DFT results

hexagonal C1 Sc3 Zn1 (space group P6$_{3}$/m) | MACE-MPA-0 (machine-learned potential) (remark: doubtful) | minimum optical phonon frequency ω$_{min}$ at the Γ point (imaginary modes negative) 26.32 1/cm
CsKGeBr4 (space group I4mm) | r²SCAN+rVV10 | enthalpy of formation -1.40 eV/atom
rock-salt scandium mononitride (space group Fm-3m) | r²SCAN | bulk modulus 213 GPa [measured: bulk modulus = 221 GPa (powder, synchrotron XRD in a diamond anvil cell to 53.9 GPa)]
La2VPt3Si4 (space group P-4m2) | r²SCAN | V/N 18.4 Å³ per atom
tetragonal Al1 Ge1 Pr1 (space group I4$_{1}$md) | r²SCAN (remark: metallic, and in good metals electrons carry most of the heat) | bulk-to-shear modulus ratio 1.41 | longitudinal wave velocity 5.18 km s⁻¹ | sound velocity v$_{T}$ (shear mode) 3.13 km s⁻¹ | average sound speed v$_{avg}$ 3.46 km s⁻¹ | T$_{D}$ 364 K | minimum lattice thermal conductivity κ$_{min}$ 0.79 W/m-K
monoclinic Cr1 O6 Pu1 (space group C2) | r²SCAN+rVV10 shifted to the HSE06 gap | RI at 589 nm (37° from the c axis) 1.98 | 589 nm refractive index along an indicatrix axis inclined at 32° to a 2.38 | b-axis refractive index at 589 nm 2.49
triclinic Cs1 F8 H2 Tc1 (space group P-1) | r²SCAN | Weiss temperature θ$_{W}$ 0.78 K
orthorhombic calcium indate (CaIn$_{2}$O$_{4}$) (space group Pnma) | r²SCAN | Ca root mean square displacement (1D RMSD) at 298 K 0.083 angstrom | In root mean square displacement (1D RMSD) at 298 K 0.063 angstrom | O root mean square displacement (1D RMSD) at 298 K 0.081 angstrom
triclinic Br4 Pu1 Sc1 (space group P-1) | r²SCAN+rVV10 | energy of exfoliation 12.5 meV/Å^2 | exfoliation energy per atom 56 meV/atom | exfoliation energy E$_{exf}$ referenced to a more stable stacking sequence 13.1 meV/Å^2
Tl3OAt (space group P63/mmc) | r²SCAN shifted to the HSE06 gap+SOC | refractive index for 589 nm light polarised normal to the c axis 4.28 | c-axis refractive index at 589 nm 3.53
BeCdGe2As4 (space group I-4), at 600 K | r²SCAN | median MFP of heat-carrying phonons 130 nm | median group velocity of heat-carrying phonons 2.3 km s⁻¹ | median lifetime of heat-carrying phonons 49 ps
monoclinic C$_{12}$H$_{18}$N$_{2}$S$_{4}$ (space group P2$_{1}$/c) | r²SCAN+rVV10 shifted to the HSE06 gap | static index of refraction (electronic only) 1.82 | electronic contribution to the dielectric constant 3.32 | real part of the complex refractive index at 589 nm 1.86 | static electronic birefringence 0.273 | 589 nm birefringence 0.305 | Abbe's number 29
orthorhombic Be1 Ge1 N2 (space group Pna2$_{1}$) | r²SCAN | energy above the convex hull 0.0 meV/atom | E$_{coh}$ 5.08 eV/atom | density 4.96 g/cm³
nickel (111)/beryllium aluminate (101) interface | r²SCAN+rVV10 (remark: this method failed a lab check: a work of adhesion's change between two substrates) | work of interfacial separation per unit area 1.46 J m⁻² | adhesion work (no more than twice the surface energy of the metal) 1.46 J m⁻² | contact angle (CA) 114 degrees
tetragonal Am4 Np1 O10 (space group I4/mmm) | r²SCAN | L* value 34 | colour coordinate b* -11
lithium niobite (0001) covered by TbZn (110), lattice match 2 | r²SCAN+rVV10 (remark: this method failed a lab check: work of separation) | interface separation energy 1.22 J m⁻²
Sr2PtO4 (space group Imma) | r²SCAN | minimum optical phonon frequency ω$_{min}$ at the Γ point (imaginary modes negative) 72.56 1/cm
hexagonal N3 Y1 Zn3 (space group P6$_{3}$/mmc), holes | r²SCAN+SOC (remark: The undoped crystal's own electrons and holes change the coefficient by 10 μV/K or more up to 10¹⁸ per cm³ at 900 K, and the second set's often at heavier doping and lower temperature too. Those values hang on the gap, and on giving electrons and holes the same relaxation time. r2SCAN usually makes a gap too narrow. HSE06 gives these bands a gap of 1.84 eV) | Seebeck coefficient S at T = 300 K and doping concentration 1e+18 cm⁻³ 550 uV/K | Seebeck coefficient S at T = 300 K and doping concentration 1e+19 cm⁻³ 356 uV/K | Seebeck coefficient S at T = 300 K and doping concentration 1e+20 cm⁻³ 184 uV/K | Seebeck coefficient S at T = 300 K and doping concentration 1e+21 cm⁻³ 41 uV/K
triclinic Mg2 Mn1 Mo1 O6 (space group P1) | r²SCAN+U | mean Bader atomic volume of magnesium 4.7 Å^3 | mean Bader atomic volume of manganese 8.2 Å^3 | mean Bader atomic volume of molybdenum 9.4 Å^3 | mean Bader atomic volume of oxygen 13.0 Å^3
monoclinic O6 Rh1 Sr2 Y1 (space group P2$_{1}$/c) | r²SCAN | Sr 4d partial density of states at the Fermi level per eV per Sr atom 0.052 | Y 4d partial density of states at the Fermi level per eV per Y atom 0.079 | Rh 4d partial density of states at the Fermi level per eV per Rh atom 1.85 | O 2p partial density of states at the Fermi level per eV per O atom 0.24
AlInP$_{2}$ (100) [zincblende (110)] covered by triiron aluminide (110) | r²SCAN+rVV10 (remark: this method failed a lab check: work of separation) | interface separation energy 2.43 J m⁻²
monoclinic La1 Na1 Se4 Sr2 (space group P2/m), -1% (001) biaxial strain | MS1 | energy relative to the unstrained structure 1.697 meV/atom | average in-plane normal stress (+ tensile, − compressive) -0.794 GPa
tantalum (110)/tetragonal zirconia-structured hafnium oxide (101) interface | r²SCAN+rVV10 with HSE06 band edges | electron barrier height 2.00 eV
AuAlSe2 (space group Ibam) | r²SCAN+rVV10 | bulk-to-shear modulus ratio 1.71 | longitudinal wave velocity 2.77 km s⁻¹ | sound velocity v$_{T}$ (shear mode) 1.59 km s⁻¹ | average sound speed v$_{avg}$ 1.77 km s⁻¹ | T$_{D}$ 182 K | minimum lattice thermal conductivity κ$_{min}$ 0.40 W/m-K